Simulation summary

According to MACE-MPA-0 (machine-learned potential), TaP (space group I41md, #109) (biaxially strained by +0.8% in the (001) plane) (remark: without LO-TO splitting) has a highest Γ-point phonon frequency of 332 1/cm. As measured, unstrained TaP (I41md) has a highest zone-centre phonon of 411 cm⁻¹ (single crystal, Raman at room temperature).
At the MACE-MPA-0 (machine-learned potential) level, ordered BeAl0.5Ga0.5SiP3 (space group P1, #1) (remark: without LO-TO splitting) shows a highest Γ-point phonon frequency of 542 1/cm.
At the r2SCAN level, ordered CuInSe1.5S0.5 (space group C2, #5) (remark: without LO-TO splitting) shows a highest Γ-point phonon frequency of 292 1/cm.
At the r2SCAN level, CdAl4As4S (space group R3m, #160) (remark: without LO-TO splitting) shows a highest Γ-point phonon frequency of 457 1/cm.
According to rVV10, C6H8N2 (space group P21/c, #14) (remark: without LO-TO splitting) has a highest Γ-point phonon frequency of 3054 1/cm.
At the MACE-MPA-0 (machine-learned potential) level, TaNiSi (space group P-62m, #189) (remark: without LO-TO splitting) shows a highest Γ-point phonon frequency of 364 1/cm.
At the r2SCAN level, MgIrO4 (space group Pnc2, #30) (remark: without LO-TO splitting) shows a highest Γ-point phonon frequency of 743 1/cm.
At the MACE-MPA-0 (machine-learned potential) level, Sn3Cd3S2Te4 (space group Pm, #6) (remark: without LO-TO splitting) shows a highest Γ-point phonon frequency of 214 1/cm.
At the HSE06 level, KPN2 (space group Fd-3m, #227) (remark: without LO-TO splitting) shows a highest Γ-point phonon frequency of 1351 1/cm.
At the HSE06 level, HfCuIn (space group P63mc, #186) (remark: without LO-TO splitting) shows a highest Γ-point phonon frequency of 211 1/cm.
At the PBEsol level, BeZnTe2 (space group P3m1, #156) (remark: without LO-TO splitting) shows a highest Γ-point phonon frequency of 465 1/cm.
At the PBEsol level, VCo2Zn (space group P4/mmm) (remark: without LO-TO splitting) shows a highest Γ-point phonon frequency of 293 1/cm.
According to MACE-MPA-0 (machine-learned potential), Fe5Ga2Sn (space group I4/mmm, #139) (remark: doubtful: it relaxed to a cell whose proportions differ from the given one's by over 8%; without LO-TO splitting) has a highest Γ-point phonon frequency of 236 1/cm.
At the Stillinger-Weber (force field) level, ordered ZnSe0.2Te0.8 (space group I-4, #82) (remark: without LO-TO splitting) shows a highest Γ-point phonon frequency of 304 1/cm.
At the r2SCAN level, Be2Ga2O5 (space group Ima2, #46) (remark: without LO-TO splitting) shows a highest Γ-point phonon frequency of 874 1/cm.
At the HSE06 level, MgCr2SnO6 (space group R3, #146) (remark: without LO-TO splitting) shows a highest Γ-point phonon frequency of 681 1/cm.
At the PBEsol level, KCNSe (space group Pbcm, #57) (remark: without LO-TO splitting) shows a highest Γ-point phonon frequency of 2049 1/cm. When KCNSe (P21/c) is measured, the highest zone-centre phonon is 2074 cm⁻¹ (powder, Raman).
At the SevenNet-l3i5 (machine-learned potential) level, In4GaN4Sb (space group R3m) (remark: without LO-TO splitting) shows a highest Γ-point phonon frequency of 594 1/cm.
According to r2SCAN, Hf2Ti2Ru (space group R-3m, #166) (using the Ti2Nb2Ru cell parameters) (remark: without LO-TO splitting) has a highest Γ-point phonon frequency of 318 1/cm.
At the PET-MAD-S 1.6 (machine-learned potential) level, ordered Cd0.75Mg0.25Se0.75Te0.25 (space group P3m1, #156) (remark: without LO-TO splitting) shows a highest Γ-point phonon frequency of 304 1/cm.
According to PBEsol, CsRb2NbSe3Te (space group Cm) (+2% uniaxial strain along [010]) (remark: without LO-TO splitting) has a highest Γ-point phonon frequency of 317 1/cm.
At the r2SCAN level, Cd2OTe (space group I-42d, #122) (remark: without LO-TO splitting) shows a highest Γ-point phonon frequency of 413 1/cm.
According to rVV10, C12H20CoN2O12 (space group C2/m, #12) (remark: without LO-TO splitting) has a highest Γ-point phonon frequency of 3365 1/cm.
At the PBEsol level, L10 AuCu (space group P4/mmm) (+2% uniaxial strain along [110], other dimensions held) (remark: without LO-TO splitting) shows a highest Γ-point phonon frequency of 194 1/cm.
At the PET-OMat-S (machine-learned potential) level, Sr4PtPd (space group C2/m, #12) (remark: without LO-TO splitting) shows a highest Γ-point phonon frequency of 127 1/cm.
At the r2SCAN level, PrAlO3 (space group R-3c) (remark: without LO-TO splitting) shows a highest Γ-point phonon frequency of 770 1/cm.
According to PBEsol, Hg6S2Te3Se (space group P1, #1) (remark: without LO-TO splitting) has a highest Γ-point phonon frequency of 249 1/cm.
At the PBEsol level, ordered Hf0.5Zr0.5O2 (space group P-4m2, #115) (remark: without LO-TO splitting) shows a highest Γ-point phonon frequency of 656 1/cm.
At the r2SCAN level, MnGa2AlS6 (space group C2/c, #15) (remark: without LO-TO splitting) shows a highest Γ-point phonon frequency of 399 1/cm.
At the HSE06+D3(BJ) level, Ag2ZrCl6 (space group R-3) (+2% biaxial strain in the (0001) plane, other dimensions held) (remark: without LO-TO splitting) shows a highest Γ-point phonon frequency of 329 1/cm.
At the MACE-MPA-0 (machine-learned potential) level, ZrGa2 (space group P6/mmm, #191) (+3% shear deformation between [0001] and [11-20]) (remark: without LO-TO splitting) shows a highest Γ-point phonon frequency of 293 1/cm.
At the MACE-MPA-0 (machine-learned potential) level, Ca5MnSe6 (space group C2/m, #12) (remark: without LO-TO splitting) shows a highest Γ-point phonon frequency of 241 1/cm.